Simulation summary

At the LDA level, a 2D sheet of Ga1 S1 in R-3m (1 layer) shows a cleaving energy of 0.14 J/m².
According to r2SCAN, Cd1 O3 Ti1 in Pmc2_1 has a calculated density of 6.28 g/cm^3, an energy above the convex hull of competing phases of 26 meV/atom and an atomisation energy per atom of 5.38 eV/atom. Experimentally, Cd1 O3 Ti1 (perovskite type, Pnma) has a density of 6.33 g/cm³ (X-ray cell volume).
According to r2SCAN+rVV10, Cr1 H5 Mn4 O10 in Cm has a calculated density of 4.04 g/cm^3, an energy above the convex hull of competing phases of 51 meV/atom and an atomisation energy per atom of 4.64 eV/atom.
At the PBE level, Bi3 Nb2 Ta1 in Cm shows a lowest q = 0 optical phonon frequency ν_opt (minus sign if imaginary) of 53.54 1/cm.
According to r2SCAN+U+rVV10, O14 S3 V2 in C2 has a calculated density of 2.77 g/cm^3 and an energy above the convex hull of competing phases of 7 meV/atom.
According to PBEsol, rock-salt NaF in Fm-3m (+2% uniaxial strain along [111]) has a lowest q = 0 optical phonon frequency ν_opt (minus sign if imaginary) of 235.4 1/cm.
At the r2SCAN+rVV10 level, Al3 Cu1 La1 in I4mm shows an enthalpy of formation of -0.51 eV/atom.
According to r2SCAN, Na6OS2 in R-3 has a magnetization M of 0.00 μ_B/atom.
According to PBEsol, F1 Li1 in Fm-3m has an average electron effective mass of 0.89 m_0.
At the HSE06 level, F3 Na1 Pd1 in Pnma shows an enthalpy of formation of -1.99 eV/atom.
At the G0W0@r2SCAN level, O2 Si1 in Cmc2_1 (start: r²SCAN) shows a smallest direct energy gap from single-shot GW with r²SCAN orbitals and eigenvalues of 9.90 eV and a r2SCAN-based G0W0 direct–fundamental gap difference of 0.02 eV. Experimentally, O2 Si1 (P42/mnm) has an optical gap of 8.75 eV (single crystal, 290 K, optical absorption threshold).
At the PBEsol level, Ca3 F8 Mg1 in Pm-3m shows a highest Γ-point phonon frequency of the simulation cell of 417.6 1/cm.
According to r2SCAN+U, Tl2CuNiCl6 in I4/m has a calculated density of 5.26 g/cm^3 and an energy above the convex hull of competing phases of 33 meV/atom.
According to PBEsol on HSE06 bands with spin–orbit coupling, c-BN has an orientation-averaged electron mobility at 300 K of 1139 cm²/Vs and a directionally averaged hole mobility at 300 K of 342.5 cm²/Vs. Experimentally, it has an electron mobility of 200 cm²/(V s) (zincblende, n-type, highest achieved, donor density 6e16 cm-3) and a hole mobility of 500 cm²/(V s) (cubic, 300 K, p-type, acceptor concentration 5e18 cm-3).
According to r2SCAN, Pd4 Y3 in R-3 has a V/N of 20.6 A^3/atom.
According to HSE06, Fe1 H1 O4 V1 in Cc has a V/N of 9.0 A^3/atom.
At the PBEsol level, Co4 Lu1 P2 in P4_2/mnm shows a C33 of 382.9 GPa, a C44 of 123.5 GPa, a VRH Poisson's ratio of 0.286, a polycrystalline longitudinal sound velocity of 6.279 km s⁻¹, a shear sound speed (polycrystalline) of 3.438 km s⁻¹ and a Debye temperature derived from elastic moduli of 500.8 K.
At the r2SCAN level, Gd1 Ge1 Tl8 in Cmcm shows a V/N of 28.7 A^3/atom.
At the r2SCAN+D4 level, H2 O3 V1 in Ima2 shows a calculated density of 3.35 g/cm^3 and an energy above the convex hull of competing phases of 6 meV/atom. In the lab, H2 O3 V1 (duttonite, C2/c) shows a density of 3.24 g/cm³ (calculated from X-ray cell).
According to r2SCAN, K1 Pd2 Sb2 in I4/mmm has a photon-energy span of the hyperbolic band of 0.00 eV, a chroma C* of 13, a CIELAB lightness of 75, a redness (a*) of 0.00, a yellowness (b*) of 13 and a minimum ħω_p over polarizations of 2.85 eV.
At the r2SCAN+U level, Fe1 Li1 Mn1 O4 in Imma shows a calculated density of 4.26 g/cm^3.
According to r2SCAN, Cu3 Mn3 O8 in C2/m has a maximum local magnetic moment of 2.72 μ_B, a μ0M of 0.66 T, an unsigned degree of spin polarisation at EF of 100 % and an energy of the lowest non-ferromagnetic order relative to the ferromagnetic state of 13 meV per magnetic atom.
According to PBEsol, WC-type NbN in P-6m2 (remark: doubtful) has an electron-phonon resistivity at 300 K of 30.4 micro-ohm cm. Experimentally, NbN (fcc, Fm-3m) has a resistivity of 78 μΩ cm.
According to PET-OMAD-S (machine-learned potential), ferroelectric LiNbO3 in R3c (at 16 GPa) has a C44 of 88.26 GPa, a VRH Poisson's ratio of 0.290, a polycrystalline longitudinal sound velocity of 7.302 km s⁻¹, a shear sound speed (polycrystalline) of 3.968 km s⁻¹ and a Debye temperature derived from elastic moduli of 625.0 K. Experimentally, LiNbO3 (R3c) at ambient pressure has a C44 of 59.5 GPa (single crystal, constant electric field), a longitudinal speed of sound of 6.6 km/s (single crystal), a transverse speed of sound of 3.57 km/s and a Debye temperature of 583 K (4 to 10 K, calorimetric, niobium-rich crystal, heat capacity). Experimentally, LiNbO3 (trigonal, R3c) at ambient pressure has a Poisson's ratio of 0.258 (single crystal, 293 K, Hill average of single-crystal constants, adiabatic, resonance).
At the HSE06 with charge correction, and PBE+U band edges corrected to HSE06 level, Al16Ga20N36 containing barium as an impurity shows a defect level position above Ev of 1.547 eV.
At the r2SCAN+rVV10 level, Rb2 Sn1 Te4 Zr1 in Ama2 shows a V/N of 36.9 A^3/atom.
At the r2SCAN+rVV10 level, Br4 Cl3 Mo2 Rb1 in C2 shows a calculated density of 4.11 g/cm^3 and an atomisation energy per atom of 3.45 eV/atom.
According to r2SCAN+rVV10, Cl7 Fe2 Mn1 in P1 has a maximum local magnetic moment of 4.27 μ_B, a μ0M of 0.22 T, an unsigned degree of spin polarisation at EF of 100 % and an energy of the lowest non-ferromagnetic order relative to the ferromagnetic state of -90 meV per magnetic atom.
According to PET-OMat-S (machine-learned potential), TiSi2C3 in P3m1 has a bulk elastic modulus of 183 GPa.
At the r2SCAN level, Al3 In1 in Pm-3m shows an enthalpy of formation of 0.18 eV/atom.
At the PBEsol level, Be3 Te4 Zn1 in P-43m shows a calculated density of 5.320 g/cm^3, a ⟨dNN⟩ of 2.466 Å, a lattice constant a of 5.730 Å, an average distance between Zn and its 4 nearest neighbours of 2.581 Å and an average distance between Be and its 4 nearest neighbours of 2.450 Å.
According to r2SCAN, Co2 Ir1 Ti1 in P4/mmm has a V/N of 12.8 A^3/atom.